DFT results

According to r²SCAN, CaPdO(AsO4) (space group P-1) has an As NQCC (absolute value) of 41.5 MHz and a highest zero-field quadrupole resonance frequency of the As nuclei of 22.0 MHz.

According to r²SCAN+rVV10, RbAgScCl5 (space group #15) has a VB1–VB2 splitting of 0.11 eV.

At the r²SCAN level, Ni4IrPd (space group #123) shows a real part of the relative permittivity at 633 nm of -20 and an imaginary dielectric function ε2(633 nm) of 21.

At the r²SCAN+rVV10 level, CuMgNiCoSe4 (space group #11) shows a ρ of 6.14 g/cm³, an E_compound − E_competing phases of 83 meV atom⁻¹ and an atomization energy per atom of 3.87 eV/atom.

According to PBEsol+SOC, MnGa4 (space group #229) (-1% (110) biaxial strain) (remark: not the ground state) has a density of states within about 0.2 eV of the Fermi energy of 0.445 states/eV per atom, a maximum spin magnetic moment on a single atom of 0.566 μ_B and a maximum absolute local orbital moment of 0.005 μ_B. When MnGa4 (Im-3m) is measured, the ordered moment is 0.8 μB (for Mn, at 1.5 K, by neutron powder diffraction, on a polycrystal).

At the r²SCAN level, the (001) facet of Ru5Si3 (space group #55) shows a surface energy per unit area of 2.27 J/m^2.

At the r²SCAN+rVV10 level, K3LaNd2Te6 (space group #12) shows a hole effective mass along b of 0.46 m0, a hole effective mass along the a axis of 0.46 m0 and a hole effective mass perpendicular to the ab plane of 2.1 m0.

At the r²SCAN+rVV10 level, the Fm-3m Co(111)/P-3m1 La2O3(0001) interface shows a shortest interatomic distance across the interface of 2.16 Å and an interface dipole (ID) of 2.12 eV.